TiNb3O6 (R-3)
functional: r2SCAN+U with spin–orbit coupling
remark: The undoped crystal's own electrons and holes change the coefficient by 10 μV/K or more up to 10¹⁸ per cm³ at 600 K and up to 10²⁰ at 900 K, and the second set's often at heavier doping and lower temperature too. Those values hang on the gap, and on giving electrons and holes the same relaxation time. HSE06 gives these bands a gap of 1.36 eV
undoped electrical conductivity over relaxation time at 600 K: 0.0081 ×10¹⁸ per Ω m s
undoped electrical conductivity over relaxation time at 900 K: 0.13 ×10¹⁸ per Ω m s

Mg₆GeO₈ (Fm3̄m)
functional: r2SCAN shifted to the HSE06 gap
long-wavelength refractive index: 1.70
high-frequency relative permittivity: 2.88
n at 589 nm: 1.71
Abbe number: 65
direct absorption edge (α = 1 μm⁻¹): 6.19 eV
calculated absorption onset relative to the band gap: 0.01 eV

Hf₃Ir₅B₂ (P4/mbm)
functional: HSE06 with spin–orbit coupling
undoped Seebeck coefficient at room temperature in the density-of-states scattering model: 1 μV K⁻¹
undoped Seebeck coefficient at 600 K in the density-of-states scattering model: 1 μV K⁻¹
undoped Seebeck coefficient at 900 K in the density-of-states scattering model: 0 μV K⁻¹

NaAgHgSiSeTe₃ (P1)
functional: GGA-PBEsol
volume: 29.2 Å³/atom

vanadium oxytrifluoride (Imm2)
functional: a learned potential, on a structure that the potential relaxed and DFT didn't
MLIP-relaxed volume (no DFT relaxation): 12.84 Å³/atom
MLIP formation energy (MLIP-relaxed structure, no DFT relaxation): -2.647 eV/atom
MLIP energy above competing phases (MLIP-relaxed structure, no DFT relaxation): 41 meV/atom
expt.: VOF3 (P21/c): volume = 13.02 Å³/atom (183 K, diffraction)

Na₂PtCl₂F₄ (C2/m)
functional: HSE06 hybrid DFT
calculated band gap: 3.68 eV

Cs₃DyY₂Se₆ (C2/m)
functional: r2SCAN+rVV10
ΔEf: -2.04 eV/atom

cubic lead titanate (Pm3̄m)
functional: r2SCAN meta-GGA
modulus of rigidity: 103 GPa
Young's modulus: 263 GPa
expt.: PbTiO3 (P4mm): Young's modulus = 81 GPa (298 K)

Sr₂ThLi₂S₅ (C2/m)
functional: HSE06 hybrid DFT
lowest optical-branch frequency at the BZ center (negative for an imaginary mode): 65.73 cm^-1

Ge₂As₂Se₅ (P3̄m1)
functional: HSE06 with spin–orbit coupling
thermopower S (undoped, c direction, 600 K): 260 μV K⁻¹
thermopower S (undoped, c direction, 900 K): 221 μV K⁻¹

AgCu₆ (R3̄), substitutional In impurity at the Ag site, 1 in 4
functional: r2SCAN+SOC
remark: doubtful: it includes the strain energy of another functional's geometry
substitutional energy: -0.32 eV

non-crystalline 50.4Nb₂O₅-34.6HfO₂-15PbO (mol%)
functional: r2SCAN+rVV10
remark: a learned potential made the glass
density: 5.654 g/cc
Young's modulus: 70.936 GPa
mean cation coordination number: 5.769
mean bond length: 2.051 Å
formation energy: -2.950 eV/atom